DFT results

r2SCAN+rVV10 predicts that LaCr2Si2C [P4/mmm, No. 123] has a near-Fermi-level density of states (DOS, window half-width ≈ 0.2 eV) of 0.561 states/eV per atom.

r2SCAN meta-GGA predicts that Tb4FeGa6Ge6 [Im-3m, No. 229] has a shortest Fe–Ge bond length of 2.51 angstrom, a shortest Ga–Ge bond length of 2.80 angstrom and a shortest Tb–Ga bond length of 3.04 angstrom.

HSE06 hybrid DFT gives C9H11AlN2 [C2/m, No. 12] a computed min. direct gap of 3.95 eV and a computed band gap with SOC of 3.84 eV.

r2SCAN meta-GGA gives LiPdGa2 [Fm-3m, No. 225] a N_4d(E_F) of Pd in states/(eV·Pd atom) of 0.12, a N_4s(E_F) of Ga in states/(eV·Ga atom) of 0.035 and a N_4p(E_F) of Ga in states/(eV·Ga atom) of 0.28.

vdW-DF2 gives CsTi3Bi5 [P6/mmm] a modulus of elasticity in shear (isotropic) of 11.7 GPa, an E (polycrystalline average) of 30.0 GPa, an isotropic Poisson's ratio of 0.281, a single-crystal elastic constant C11 of 61.9 GPa, a single-crystal elastic constant C12 of 28.5 GPa and a single-crystal elastic constant C13 of 11.7 GPa.

r2SCAN+U predicts that K2FeNp3O12 [P-1, No. 2] has a net magnetization of 0.39 μB/atom.

r2SCAN+rVV10 with HSE06 band edges predicts that 1L-zirconium disulfide/1L-hafnium disulfide (remark: this method failed a lab check: barrier for holes) has an E_v(HfS2) - E_v(ZrS2) of 0.107 eV.

r2SCAN+rVV10 predicts that C2/m Pt3Si(11-1) on Fm-3m CoSi2(111) has an interface separation energy of 3.32 J/m^2, a shortest interfacial contact distance of 2.26 angstrom and a contact potential difference Φ(Pt3Si) − Φ(CoSi2) of 0.14 eV.

r2SCAN meta-GGA gives Ni3MoTe4 [P-43m, No. 215] (remark: metallic, and in good metals electrons carry most of the heat) a K/G of 2.27, a longitudinal elastic wave velocity (v_l) of 3.25 km/s, a transverse acoustic velocity of 1.71 km/s, a Debye sound velocity v_D of 1.91 km/s, a Debye temperature θ_D of 198 K and a κ_L,min of 0.45 W/m·K.

HISS predicts that Ba6Bi3N2 [I4/mmm] (+2% uniaxial strain along [110], other dimensions held) (remark: doubtful: it relaxed to a cell whose proportions differ from the given one's by over 8%) has a near-Fermi-level density of states (DOS, window half-width ≈ 0.4 eV) of 0.482 states/eV per atom, an E(ε) − E(0) of 2.462 meV per atom and a tension-positive uniaxial stress of 1.062 GPa.

r2SCAN meta-GGA gives Ti3V2Si3 [P63/mcm] a C11 of 329 GPa, a C12 of 137 GPa, a C13 of 40.6 GPa, a C33 of 358 GPa and a C44 of 98.1 GPa.

r2SCAN meta-GGA predicts that Y2Pd9Ag [P4/mmm] has a N_4d(E_F) of Y in states/(eV·Y atom) of 0.44, a N_4d(E_F) of Pd in states/(eV·Pd atom) of 0.75 and a N_4d(E_F) of Ag in states/(eV·Ag atom) of 0.16.

r2SCAN meta-GGA gives HfSn3O8 [P-4m2, No. 115] (-1% uniaxial strain along [001]) a unit cell dimension a of 3.991 angstrom, a c lattice constant of 10.31 angstrom, a mass per unit volume of 6.698 g/cc, an average nearest-neighbor distance ⟨d_NN⟩ of 2.054 angstrom, a shortest bond length from Hf to its first coordination sphere of 2.065 angstrom and a maximum distance from Hf to its first-shell neighbors of 2.128 angstrom.

r2SCAN meta-GGA gives AuBe5-type HfNi5 an average self-force constant of Hf of 153 N/m and an average self-force constant of Ni of 167 N/m.

r2SCAN meta-GGA predicts that TiRuZn4 [F-43m, No. 216] has an E_f of -0.30 eV per atom.

r2SCAN+U predicts that Ti3NbO8 [P2/m] has a magnetization of 0.047 T and a Fermi-level spin polarization of 77 %.

r2SCAN meta-GGA predicts that YGe2 [Cm, No. 8] has a volume per atom of 21.8 Å3/atom.

HSE06 hybrid DFT gives Sr2MnSnCl8 [P2/m, No. 10] a computed band gap E_g of 4.08 eV.

r2SCAN+rVV10 gives BiSc4Te3 [I4/mmm] a mean Bi Bader volume of 39.8 Å3, a mean Sc Bader volume of 12.6 Å3 and a mean Te Bader volume of 38.1 Å3.

HSE06 hybrid DFT gives Ba5RhAu2O [Cmc21, No. 36] a computed band gap E_g of 0.00 eV.

r2SCAN + SOC predicts that positive charge carriers (holes) in Al2O3 [C2/m, No. 12] has a Seebeck coefficient S at room temperature and doping concentration 1e+18 cm⁻³ of 736 uV/K, a Seebeck coefficient S at room temperature and doping concentration 1e+19 cm⁻³ of 537 uV/K, a Seebeck coefficient S at room temperature and doping concentration 1e+20 cm⁻³ of 339 uV/K and a Seebeck coefficient S at room temperature and doping concentration 1e+21 cm⁻³ of 142 uV/K.

r2SCAN meta-GGA predicts that Ca3Sn2 [P4/mbm, No. 127] has a magnetization of 0.038 T and a Fermi-level spin polarization of 60 %.

Experiment gives LiCaPO4 (P31c) a volume of 11.63 Å³/atom (diffraction). r2SCAN meta-GGA gives LiCaPO4 [I-4, No. 82] a volume per atom of 11.4 Å3/atom.

PBEsol on HSE06 bands gives electrons in GaAl3N4 [Cm] a drift mobility at room temperature of 910 cm2/V·s, a μ_w (300 K) of 140 cm2/V·s, a diffusion constant at room temperature of 24 cm²/s, a momentum scattering time (300 K) of 150 fs, an acoustic-mode share of the electrical resistance to the nearest 5 per cent of 35 and a m*_cond(300 K) of 0.29 m0.

DFT (PBEsol) predicts that SiCN2 [Pmn21] has a volume per atom of 8.9 Å3/atom.

DD-RSH-CAM with spin-orbit coupling predicts that Be2ZrGeN4 [I-42m, No. 121] has a computed band gap E_g of 4.33 eV.

r2SCAN meta-GGA gives NiAs-type CrSb [P63/mmc] a ρλ product along the least favorable axis of 32.4 ×10⁻¹⁶ Ω m².

SG4 predicts that Cu9In2Ge [I4/mmm] (I4/mmm order with 56% unlike pairs) (remark: doubtful: it includes the strain energy of another functional's geometry) has an E_f of -0.01 eV per atom.

r2SCAN+U gives antifluorite Li6CoO4 a volume per atom of 8.9 Å3/atom.

r2SCAN+rVV10 predicts that Nb2B3(010) (Cmcm)/copper(100) (Fm-3m) has an interface separation energy of 3.51 J/m^2, a shortest interfacial contact distance of 2.49 angstrom and a contact potential difference Φ(Nb2B3) − Φ(Cu) of -0.49 eV.

r2SCAN meta-GGA predicts that SrHg [Pm-3m, No. 221] has a net magnetization of 0.00 μB/atom.

r2SCAN meta-GGA predicts that Rb3Li2GaMo4O16 [I-42d, No. 122] has an energy separation between the two highest valence bands of 0.00 eV.